Simulation summary

## hexagonal ScTiFe3Si [P6_3mc]
r²SCAN results
maximum local moment m_max: 2.18 μB
μ_0M: 0.59 T
absolute DOS spin polarization at E_F: 29 %

## orthorhombic TiCoGa5 [Cmmm]
r²SCAN results
remark: the magnetic order is undecided
maximum local moment m_max: 0.84 μB
μ_0M: 0.14 T
absolute DOS spin polarization at E_F: 8 %
energy of the lowest non-ferromagnetic order relative to the ferromagnetic state: 0.0 meV per magnetic atom

## AlVO3 [R-3]
r²SCAN+U results
maximum local moment m_max: 1.49 μB
μ_0M: 0.00 T

## CeCuGe [P63/mmc]
r²SCAN results
remark: the magnetic order is undecided
maximum local moment m_max: 0.97 μB
μ_0M: 0.19 T
absolute DOS spin polarization at E_F: 79 %
experiment: ordered moment 1.11 μB (for Ce, 1.5 K, neutron powder diffraction), saturation moment per atom 0.4 μB (powder, 4.2 K, magnetization to 35 T extrapolated to zero field)

## rhombohedral Li4CaEuPb2 [R-3m]
r²SCAN+rVV10 results
remark: the magnetic order is undecided
maximum local moment m_max: 6.91 μB
μ_0M: 0.00 T
absolute DOS spin polarization at E_F: 0.0 %
energy of the lowest non-ferromagnetic order relative to the ferromagnetic state: 0.0 meV per magnetic atom

## tetragonal Ti2TaCuCd [I4mm]
r²SCAN results
maximum local moment m_max: 0.63 μB
μ_0M: 0.00 T
absolute DOS spin polarization at E_F: 0.0 %
energy of the lowest non-ferromagnetic order relative to the ferromagnetic state: -5 meV per magnetic atom

## rhombohedral Fe3Cr3S8 [R-3m]
r²SCAN results
maximum local moment m_max: 3.31 μB
μ_0M: 0.20 T
absolute DOS spin polarization at E_F: 47 %
energy of the lowest non-ferromagnetic order relative to the ferromagnetic state: -154 meV per magnetic atom

## tetragonal RbKGdTaO5 [P4/nmm]
r²SCAN results
maximum local moment m_max: 6.91 μB
μ_0M: 0.55 T
energy of the lowest non-ferromagnetic order relative to the ferromagnetic state: 0.0 meV per magnetic atom

## monoclinic Li2CrO3 [C2/c]
r²SCAN+U results
maximum local moment m_max: 1.57 μB
μ_0M: 0.00 T
energy of the lowest non-ferromagnetic order relative to the ferromagnetic state: -2 meV per magnetic atom

## NiAs-type titanium monotelluride
r²SCAN results
remark: the magnetic order is undecided
maximum local moment m_max: 0.10 μB
μ_0M: 0.03 T
absolute DOS spin polarization at E_F: 10 %
energy of the lowest non-ferromagnetic order relative to the ferromagnetic state: 1 meV per magnetic atom

## orthorhombic uranium dioxide [Cmce]
HSE06 results
maximum local moment m_max: 1.70 μB
μ_0M: 0.00 T
energy of the lowest non-ferromagnetic order relative to the ferromagnetic state: -4 meV per magnetic atom
experiment: UO2 (Fm-3m): ordered moment 1.8 μB (for U, neutron diffraction)

## CaFeO3 [Pnma]
r²SCAN+U results
maximum local moment m_max: 3.65 μB
μ_0M: 0.87 T
absolute DOS spin polarization at E_F: 100 %
energy of the lowest non-ferromagnetic order relative to the ferromagnetic state: 15 meV per magnetic atom
experiment: ordered moment 3.5 μB (for Fe, the larger of two Fe moments, in a spiral model, at 15 K, by neutron diffraction, on a powder)